DFT results

We ran DFT (r2SCAN) on cubic magnesium ruthenium cobalt silicide (MgRuCoSi) in F-43m, No. 216 (lattice fixed to that of MgRuRhSi) and found that its average DOS within approximately ±0.2 eV of the Fermi level is 0.422 states/eV per atom, its mean magnitude of the group velocity on the Fermi surface is 5.613 10⁵ m/s, its maximum site-projected spin moment is 0.000 Bohr magnetons, its directionally averaged bare plasma frequency is 5.484 eV and its direction-averaged resistivity scaling figure of merit (ρ_0λ) is 10.88 10⁻¹⁶ Ω m².
We ran PBEsol+D3(BJ) on tetragonal Mg-Sn compound MgSn8 in I4/mmm, No. 139 and found that its average DOS within approximately ±0.2 eV of the Fermi level is 0.496 states/eV per atom.
When Hf2TaNbC4 in P2/m (on the lattice of Ti2TaNbC4) is calculated with r²SCAN+SOC, the average DOS within approximately ±0.2 eV of the Fermi level is 0.258 states/eV per atom.
We ran DFT (PBEsol) on a (100) slab of tetragonal lanthanum zinc silicide (LaZn3Si) in I4mm, No. 107 (4.2 Å slab) and found that its average DOS within approximately ±0.2 eV of the Fermi level is 0.690 states/eV per atom.
We ran vdW-DF3-opt2 on tetragonal strontium calcium cobalt arsenide (SrCaCo4As4) in I422, No. 97 and found that its average DOS within approximately ±0.2 eV of the Fermi level is 0.457 states/eV per atom.
When Sc2Pd4ZnIn in R-3m is calculated with GAM, the average DOS within approximately ±0.2 eV of the Fermi level is 0.591 states/eV per atom.
We ran DFT (PBEsol) on trigonal Sc-Zn-Ga compound Sc3Zn2Ga in P-3m1, No. 164 (under biaxial strain of +1.6% in the (0001) plane, other dimensions fixed) and found that its average DOS within approximately ±0.2 eV of the Fermi level is 0.810 states/eV per atom, its elastic strain energy is 6.163 meV atom⁻¹ and its average in-plane normal stress (+ tensile, − compressive) is 3.319 GPa.
When La3IrPt in C2/m is calculated with optPBE-vdW, the average DOS within approximately ±0.2 eV of the Fermi level is 0.697 states/eV per atom.
When hexagonal Mg-Lu-Zn compound MgLuZn in P-62m, No. 189 is calculated with DFT-LDA, the average DOS within approximately ±0.2 eV of the Fermi level is 0.673 states/eV per atom.
When MnPd2In (Fm-3m) is measured, the ordered moment is 4.3 μB (powder, for Mn, neutron diffraction). We ran DFT-LDA on MnPd2In in Fm-3m and found that its average DOS within approximately ±0.2 eV of the Fermi level is 0.489 states/eV per atom, its mean magnitude of the group velocity on the Fermi surface is 6.498 10⁵ m/s, its spin polarization near the Fermi level is -24.57 % and its maximum site-projected spin moment is 3.793 Bohr magnetons.
We ran MS2 on hexagonal Ru-Rh-Pt compound Ru4RhPt in P-6m2, No. 187 and found that its average DOS within approximately ±0.2 eV of the Fermi level is 1.061 states/eV per atom.
We ran hybrid DFT (HSE06) on rhombohedral Ba-Ir-Cu compound Ba2IrCu in R3m, No. 160 (ε_biax = -1.5% in the (0001) plane) and found that its average DOS within approximately ±0.2 eV of the Fermi level is 0.381 states/eV per atom, its elastic strain energy is 4.921 meV atom⁻¹ and its average in-plane normal stress (+ tensile, − compressive) is -1.486 GPa.
We ran DFT-LDA on CdSn2As2 in R-3m and found that its average DOS within approximately ±0.2 eV of the Fermi level is 0.295 states/eV per atom.
When V3Cu2 in I4/mmm (at 4 GPa) is calculated with DFT (r2SCAN), the average DOS within approximately ±0.2 eV of the Fermi level is 0.686 states/eV per atom.
When tetragonal LaPtGe2Si in I4mm, No. 107 is calculated with hybrid DFT (HSE06), the average DOS within approximately ±0.2 eV of the Fermi level is 0.218 states/eV per atom.
When ScIr2AgB2 in Cmmm is calculated with MS0, the average DOS within approximately ±0.2 eV of the Fermi level is 0.396 states/eV per atom.
We ran DFT (PBEsol) on Au3Sn in Fm-3m and found that its average DOS within approximately ±0.2 eV of the Fermi level is 0.206 states/eV per atom, its single-crystal elastic constant C11 is 115.3 GPa, its single-crystal elastic constant C12 is 127.8 GPa and its single-crystal elastic constant C44 is 23.57 GPa.
We ran DFT (PBEsol) on the orthorhombic Ag-Cu compound AgCu5(010) surface in Cmmm, No. 65 (10.9 Å slab) (remark: doubtful) and found that its average DOS within approximately ±0.2 eV of the Fermi level is 0.275 states/eV per atom.
When the hexagonal La-Rh-Zn compound La2Rh3Zn(10-10) surface in P6_3/mmc, No. 194 (4.8 Å slab) is calculated with hybrid DFT (HSE06), the average DOS within approximately ±0.2 eV of the Fermi level is 0.728 states/eV per atom.
We ran DFT-LDA on PtCuAgSb in F-43m and found that its average DOS within approximately ±0.2 eV of the Fermi level is 0.292 states/eV per atom and its mean magnitude of the group velocity on the Fermi surface is 7.184 10⁵ m/s.
We ran hybrid DFT (HSE06) on W3MoC4 in P-6m2 and found that its average DOS within approximately ±0.2 eV of the Fermi level is 0.117 states/eV per atom.
We ran LAK on La3As2O in Immm and found that its average DOS within approximately ±0.2 eV of the Fermi level is 0.294 states/eV per atom.
When BaCoRhGe2 in I-4m2 is calculated with vdW-DF3-opt1, the average DOS within approximately ±0.2 eV of the Fermi level is 0.327 states/eV per atom.
We ran hybrid DFT (HSE06) on rhombohedral Ca-Zr-Bi compound CaZrBi2 in R-3m, No. 166 (+2.4% [1-100] uniaxial strain, lateral dimensions fixed) and found that its average DOS within approximately ±0.2 eV of the Fermi level is 0.179 states/eV per atom, its mean magnitude of the group velocity on the Fermi surface is 6.177 10⁵ m/s, its elastic strain energy is 4.469 meV atom⁻¹ and its σ_uniaxial (tensile > 0) is 2.000 GPa.